We ran DFT-PBEsol on In2Ga2BAs5 (Cm, #8) (+2% uniaxial strain along [100]) and found that its strain energy is 3.289 meV per atom and its uniaxial normal stress (compression negative) is 2.337 GPa.
We ran PET-OMat-S (machine-learned potential) on CsGaC2S6 (R-3, #148) and found that its lowest zone-center optical phonon frequency (negative if imaginary) is 28.07 1/cm.
When the germanium–hafnium anti-site defect pair in Hf5Ge3 (P63/mcm, #193) (charge: 0) is calculated with DFT-r2SCAN (remark: ends as another defect, in which an exchanged atom lies far from the site that it was given), the site-exchange energy for two neighboring atoms is 4.73 eV.
We ran DFT-r2SCAN on Zr2AgGa2 (P4/mbm, #127) and found that its real part ε1 of the complex permittivity for 633 nm light is 2.1 and its ε2 at 633 nm is 21.
When CrGeSTe (R-3m, #166) is calculated with DFT-PBEsol, the N(E) within ~0.2 eV of EF is 0.344 states/eV per atom, the spin polarisation of the electronic states near the Fermi level is 95.69 % and the maximum local spin moment is 3.620 μ_B.
We ran DFT-r2SCAN on AuSb (Cm, #8) and found that its average volume of gold atoms by Bader partitioning is 23.4 Å3 and its average volume of antimony atoms by Bader partitioning is 23.6 Å3.
We ran DFT-PBEsol on ErAu (Pm-3m) and found that its average volume per atom is 21.6 Å^3/atom. In the lab, it shows a volume of 21.94 Å³/atom (diffraction).
When SrCrThN4 (P21/m, #11) is calculated with DFT-r2SCAN, the number of electrons in occupied 2p states per N atom is 4.0 and the centroid of the occupied N 2p PDOS (E_VBM = 0) is -2.08 eV.